Crystal  Symmetry  Case  Theory  Result  measured
tetragonal Sr2Ir4InSb3  P-4m2  -  r²SCAN  electron occupation of the 5d subshell per iridium atom 8.3; EF-referenced center of mass of the occupied Ir 5d partial DOS -2.72 eV; electron occupation of the 5s subshell per indium atom 1.3; EF-referenced center of mass of the occupied In 5s partial DOS -6.12 eV; electron occupation of the 5p subshell per indium atom 2.2; EF-referenced center of mass of the occupied In 5p partial DOS -3.60 eV  -
triclinic Ni3(AsO4)2  P-1  -  r²SCAN+U  enthalpy of formation -1.35 eV/atom  Ni3(AsO4)2 (phase not stated): formation enthalpy = -1849.3 kJ/mol (298.15 K)
CaMg6VO8  P4/mmm  at 600 K  r²SCAN+U  50% quantile of the κL-weighted phonon frequency distribution 103 1/cm; 90% quantile of the κL-weighted phonon frequency distribution 277 1/cm  -
tetragonal NiRhPtGa  I-4m2  -  r²SCAN  DOS at the Fermi level (SOC included) 0.61 per eV per atom  -
cubic SrCaFeGeO6  F-43m  -  LDA (VWN)  density of electronic states g(E) within roughly 0.2 eV on either side of the Fermi level 0.353 states/eV per atom; spin polarisation near the Fermi level -46.40 %; largest on-site spin moment 2.772 μB  -
tetragonal Cd4BeTe5  I-4  -  r²SCAN+rVV10  average Bader volume of Cd 24.2 Å³; average Bader volume of Be 3.1 Å³; average Bader volume of Te 43.3 Å³  -
panichiite ((NH4)2SnCl6)  -  -  r²SCAN+rVV10  average electron effective mass 0.53 m_0  -
trigonal Li3AuTl2  P3m1  -  r²SCAN, from the Fermi surface  average plasma frequency ωp 6.14 eV  -
zinc-blende BeS  -  +2% (110) biaxial strain, out-of-plane dimension fixed  GW (G0W0@PBEsol)  calculated energy gap 4.39 eV  unstrained BeS (F-43m): band gap = 5.5 eV
tetragonal YPt4In6  I-42m  -  r²SCAN  plasma frequency 2.89 eV; rms Fermi velocity ⟨v_F²⟩^(1/2) 6.30 ×10⁵ m/s; electrical resistivity times electron MFP 38.0 ×10⁻¹⁶ Ω m²; minimum unscreened plasma frequency 2.58 eV; maximum plasma frequency 3.04 eV; best-axis ρλ 34.9 ×10⁻¹⁶ Ω m²  -
CsAl(SO4)2  P-3m1  holes  HSE06+SOC  maximum power factor per unit relaxation time (PF/τ) at 300 K 29 ×10¹⁰ W/(m K² s); maximum power factor per unit relaxation time (PF/τ) at 600 K 33 ×10¹⁰ W/(m K² s); maximum power factor per unit relaxation time (PF/τ) at 900 K 32 ×10¹⁰ W/(m K² s)  -
orthorhombic Ca3SiO  Imma  under uniaxial strain of +1% in the [100] direction  DFT-LDA  atomic volume 19.7 Å³ per atom  unstrained Ca3SiO (Pnma): volume = 20.98 Å³/atom (diffraction)
monoclinic Ag6W3O8(TeO3)4  C2/c  point defect H(i)  r²SCAN with HSE06 band edges  transition level ε(+1/−1) measured from the VBM 2.79 eV; transition level ε(+1/−1) measured down from the CBM 1.10 eV  -
orthorhombic Ca3SiH2  Cmcm  -  r²SCAN  formation energy relative to the convex hull 25 meV/atom; E_coh per atom 3.18 eV/atom; crystallographic density Dx 2.05 g cm⁻³  -
rhombohedral ordered Rb1.5Li1.5Sb  R-3m  -  r²SCAN+rVV10 shifted to the HSE06 gap  long-wavelength index of refraction 2.44; ε_inf 5.95; refractive index at 589 nm 3.17; birefringence in the long-wavelength limit 0.021; double refraction for 589 nm light 0.204; direct optical absorption onset E_onset at 1 μm⁻¹ 1.87 eV  -
Hg3AsSe4I  P63mc  -  r²SCAN+rVV10  Hg root mean square displacement (1D RMSD) at 0 K 0.047 Å; As root mean square displacement (1D RMSD) at 0 K 0.047 Å; Se root mean square displacement (1D RMSD) at 0 K 0.046 Å; I root mean square displacement (1D RMSD) at 0 K 0.047 Å  -